Calculated properties

formula  symmetry  case  theory  atomic volume [Å^3/atom]  expt.
Au2Cu3  I4/mmm  -  r2SCAN  13.9  -
CaSc2MgAu4  R-3m  -  r2SCAN  19.9  -
Mg8CdMo15O32  Cm  -  r²SCAN+U  12.1  -
WSi3  I4/mmm  -  r2SCAN  14.5  -
AgAuCu4I4Br4  Imm2  -  PBEsol  28.6  -
Sr3Zn3Sb4  I-43d  -  r2SCAN  26.8  -
BaZn2Al  R-3m  -  AM05  24.4  -
La3MoO6  R-3  -  r2SCAN  16.3  -
1T-PdS2  P-3m1  -  r²SCAN+D3(BJ)  17.3  PdS2 (Pbca): volume = 18.99 Å³/atom (diffraction)
GeSiTe3  P-31m  -  r²SCAN+rVV10  29.0  -
Sc2CoAl4Ge2  I4/mmm  ε_biax = -2.4% in the (100) plane  PBEsol  16.0  -
Y2MnO5  C2/m  -  PBEsol  12.6  -
MgSnF6  Fm-3m  at 16 GPa  optB88-vdW  13.7  -
Ta2Si  P-3m1  ε_biax = -2% in the (10-10) plane  r2SCAN  17.4  -
Cu6InSn  P-6m2  superlattice with a 1 + 1 repeat  r2SCAN  14.0  -
YAl2N3  Cmc21  -  r2SCAN  12.4  -
U2O3  P-3m1  -  r²SCAN+U  15.6  -
TlYCo2Cl8  R-3  -  r²SCAN+U+rVV10  25.9  -
ZrAlSi  Cmcm  -  r2SCAN  17.5  -
RuSi2  I4/mcm  -  HSEsol  13.6  -
InGa5AsP5  P3m1  -  PBEsol  21.3  -
Ca2GeTe3  P-3m1  -  LDA  28.5  -
TaNiSi  F-43m  ε_biax = -2% in the (001) plane  r2SCAN  14.6  -
WNi2Rh  Pmmn  -  r2SCAN  12.5  -
Ti4GaAs  P4/mcc  -  r2SCAN  16.2  -
Cs4UO2(PO4)2  P42/nmc  -  r2SCAN  19.5  -
AsO2  Pnma  -  r²SCAN+rVV10  13.4  volume = 13.63 Å³/atom (diffraction)
C2H6Cd  P21/c  at p = 4 GPa  optPBE-vdW  8.7  C2H6Cd (P21/c) at ambient pressure: volume = 11.16 Å³/atom (150 K, diffraction)
K3SrCm2O6  C2/m  -  r2SCAN  17.3  -
TaRu2Pt  C2/m  -  WC  14.7  -
NiCo2Sn2  Pmma  -  PBEsol  14.6  -
UHCl2  P63/mmc  -  r²SCAN+rVV10  21.4  -